First-principles data

* B2 MnPd in Pm-3m, +1.2% biaxial strain in the (001) plane: SCAN (remark: not the ground state) density of states within about 0.2 eV of the Fermi level 0.394 states/eV per atom, spin polarisation near the Fermi level -33.93 %, largest spin moment on one atom 4.144 μB; vs observed: unstrained MnPd (P4/mmm): ordered moment = 4.4 μB (for Mn, neutron diffraction)
* Ca₃Zn₇Ga₄ in C2/m, No. 12: DFT (r2SCAN) elastic constant (C46) -7.4 GPa
* K₂CdPH in P2₁/m, No. 11: DFT (r2SCAN) distance to the next valence band 0.10 eV
* Sc₃C₂ in R-3c, No. 167: PET-OMat-S (machine-learned potential) shear modulus (Hill average) 60.90 GPa, Young's modulus (Hill average) 156.4 GPa, energy relative to the P-3m1 structure 27.85 meV/atom, Poisson's ratio (Hill average) 0.284, longitudinal speed of sound in a polycrystal 7.665 km/s, transverse speed of sound in a polycrystal 4.208 km/s
* La4GaAl3 in Pmm2: DFT (r2SCAN) states at the Fermi level per eV per atom of its element (La 5d) 0.68, states at the Fermi level per eV per atom of its element (La 4f) 0.052, states at the Fermi level per eV per atom of its element (Ga 4s) 0.013, states at the Fermi level per eV per atom of its element (Ga 4p) 0.38, states at the Fermi level per eV per atom of its element (Al 3p) 0.35
* CaNiZn₄ in Pmma, No. 51: DFT (r2SCAN) volume 16.7 Å³/atom
* MoIr₂Zn in P4/mmm, No. 123: DFT (r2SCAN) interband ε2 (0.5 eV) 45, interband ε2 (0.75 eV) 32, interband ε2 (1 eV) 31, interband ε2 (1.25 eV) 23, interband ε2 (1.5 eV) 26, interband ε2 (2 eV) 35
* laurionite (Pb(OH)Cl): DFT (r2SCAN) electrons' distance to the next band at their edge 0.32 eV, holes' least distance to the next band, among the states near their edge 0.04 eV, hole mass in the lightest direction 1.08 mₑ, hole mass in the heaviest direction 2.51 mₑ, distance from the holes' edge to the other spin's 0.00 eV, holes' distance to the next band at their edge 0.36 eV
* In4Sb3Bi in P-43m, +4.5% biaxial strain in the (001) plane, other dimensions held: DFT (PBEsol) lowest optical phonon at the zone centre (negative if imaginary) 36.49 cm⁻¹
* CaNi₅In in R-3m, No. 166: DFT (r2SCAN) shear modulus 55.3 GPa, Young's modulus 145 GPa, Poisson ratio 0.31, density 7.51 g/cm³, hydrostatic bulk modulus 128 GPa, universal anisotropy index 0.22
* chalcopyrite TlCuS2 in I-42d: DFT (r2SCAN) bulk modulus 64 GPa
* NiP₄O₁₁ in P2₁/c, No. 14, (010) surface, outermost layer O, subsurface O and O: r2SCAN+U surface energy 0.69 J/m2
* cotunnite-type ZrO₂: r2SCAN+D3(BJ) lowest optical phonon at the zone centre (negative if imaginary) 115.8 cm⁻¹, mean electronic relative permittivity 5.759, long-wavelength refractive index (mean over directions) 2.400; vs observed: ZrO2 (phase not stated): refractive index = 2.1 (at 633 nm); ZrO2 (tetragonal, P42/nmc): electronic permittivity = 4.9 (orientation average)
* ZnBeS2 in R3m: DFT (r2SCAN) static permittivity 8.0
* Sr3Pt2Si2 in Immm: DFT (r2SCAN) states at the Fermi level 0.65 per eV per atom
* K₂HfS₃ in Cmcm, No. 63: r2SCAN+rVV10 shifted to the HSE06 gap refractive index at long wavelengths 2.08, electronic permittivity 4.33, refractive index at 589 nm 2.20, birefringence at long wavelengths 0.135, birefringence at 589 nm 0.226, onset of direct absorption at 1 per μm 2.80 eV
* GdYIn₂Al₄ in P4/mmm, No. 123: DFT (r2SCAN) energy of formation -0.42 eV/atom
* MgAl₂TeO₆ in C2/c, No. 15, at T = 600 K: DFT (r2SCAN) frequency below which heat is carried (50%) 69 cm-1, frequency below which heat is carried (90%) 269 cm-1
* WNi₆Rh₂ in C2/m, No. 12: DFT (r2SCAN) states at the Fermi level 0.92 per eV per atom
* LaHfSbO₆ in P2₁/c, No. 14: PET-MAD, harmonic, on a structure that the potential relaxed and DFT didn't lowest optical phonon at Γ (negative if imaginary) by a learned potential 65 cm⁻¹, highest phonon at Γ without the LO shift by a learned potential 781 cm⁻¹, lowest phonon among the waves that double the cell (negative if imaginary) by a learned potential 40 cm⁻¹, most imaginary phonon (negative, or 0 if there is none) by a learned potential 0 cm⁻¹, top of the phonon spectrum by a learned potential 803 cm⁻¹, mean phonon frequency by a learned potential 346 cm⁻¹
* rhombohedral NiSe: r2SCAN+rVV10 density 7.27 g/cm³, cohesive energy 4.15 eV/atom, states at Fermi level 0.42 per eV per atom; vs observed: density = 7.23 g/cm³ (mäkinenite); NiSe (phase not stated): cohesive energy = 728 kJ/mol (heats of formation)
* Ba₂Co(SeO₃)₂Cl₂ in Pnnm, No. 58: r2SCAN+U energy above hull 0.0 meV/atom, density 4.71 g/cm³
* ThTl in Pbcm: DFT (r2SCAN) unscreened plasma energy of free electrons 1.89 eV, least unscreened plasma energy over polarisations 1.32 eV, lowest plasmon 12.31 eV, plasmonic quality −ε1/ε2 at 633 nm 0.24, sunlight absorbed by an opaque piece 39 %, daylight through a 10 nm film 21 %
* MnCr2VO8 in Cmmm: r2SCAN+U site moments (Mn) -2.44 μB, site moments (Cr) 2.07 μB, site moments (V) 0.27 μB
* Na2CuP4O12 in C2/c: r2SCAN+U energy above hull 0.0 meV/atom, density 2.91 g/cm³
* C14 NbCo₂: DFT (r2SCAN) density 8.91 g/cm³, energy above competing phases 17 meV/atom, cohesive energy 5.36 eV/atom, states at Fermi level 1.17 per eV per atom
* β-AuSe in C2/m: rev-vdW-DF2 energy of formation -0.06 eV/atom; vs observed: formation enthalpy = -8.361 kJ/mol (powder, 298.15 K, EMF of solid-state galvanic cells)
* CsHoSiS₄ in P2₁2₁2₁, No. 19: DFT (r2SCAN) (remark: signs depend on the cell's orientation) second-harmonic coefficient (d14) -0.71 pm/V
* KCoRhF₆ in P312, No. 149: r2SCAN+U energy above hull 6 meV/atom, density 3.69 g/cm³
* Li3Au4Al in I4/mmm: DFT (r2SCAN) mean Bader charge (Li) 0.86 e, mean Bader charge (Au) -1.12 e, mean Bader charge (Al) 1.88 e
* 3R-GaSe, 1.5 GPa: DD-r2SCANH computed band gap 1.92 eV; vs observed: GaSe (R3m) at ambient pressure: band gap = 2.0 eV
* Ca2TiPt3Ge4 in P-4m2: DFT (r2SCAN) mean Bader basin volume (Ca) 13.6 Å³, mean Bader basin volume (Ti) 11.5 Å³, mean Bader basin volume (Pt) 25.5 Å³, mean Bader basin volume (Ge) 18.5 Å³